With HISS, we obtain for BaAgSn₃ (No. 107) an atomic volume of 28.8 Å³/atom.

With r²SCAN+U, we obtain for Ni₂Ga₂O₅ (No. 12) an atomic volume of 9.9 Å³/atom.

In experiments on Ag3PS4 (Pmn21), the volume is 21.32 Å³/atom (diffraction). Calculations on Ag3PS4 (I-42m) with DFT-PBEsol yield an atomic volume of 20.8 Å³/atom.

Calculations on Ba2AuN (R3m) with DFT-PBEsol yield an atomic volume of 27.0 Å³/atom.

Calculations on MnCuZnP2 (P1) with r²SCAN+rVV10 yield an atomic volume of 14.3 Å³/atom.

With PET-OMat-S (machine-learned potential), we obtain for CaLuZn₄ (No. 216) an atomic volume of 19.2 Å³/atom.

With r²SCAN+U, we obtain for Ca₂Fe₇O₁₁ (No. 12) an atomic volume of 10.7 Å³/atom.

Calculations on ZnPdNiIn (No. 216) with HSEsol yield an atomic volume of 14.3 Å³/atom.

Calculations on InGa₅AlSb₇ (No. 160) with DFT (LDA) yield an atomic volume of 28.7 Å³/atom.

In the lab, Na2CdGe2S6 (Cc) shows a volume of 23.99 Å³/atom (296 K, diffraction). Calculations on Na₂CdGe₂S₆ (No. 9) with r²SCAN+D3 yield an atomic volume of 23.6 Å³/atom.

With DFT-r2SCAN, we obtain for Ge2Bi2Te5 (Cm) an atomic volume of 33.4 Å³/atom.

Calculations on ReMo₂Te₆ (No. 12) with r²SCAN+rVV10 yield an atomic volume of 25.9 Å³/atom.

Calculations on Cm3Si2S8Br (C2/c) with DFT-r2SCAN yield an atomic volume of 23.0 Å³/atom.

With DFT-r2SCAN, we obtain for Ta2Cr3Al (R-3m) an atomic volume of 14.0 Å³/atom.

In experiments on Er2Te5O13 (P-1), the volume is 15.19 Å³/atom (diffraction). Calculations on Er₂Te₅O₁₃ (No. 2) with r²SCAN+rVV10 yield an atomic volume of 14.8 Å³/atom.

As measured, ZnSe (F-43m) at ambient pressure has a volume of 22.76 Å³/atom (diffraction). With DFT (LDA), we obtain for zincblende zinc(II) selenide (P = 0.5 GPa) an atomic volume of 21.4 Å³/atom.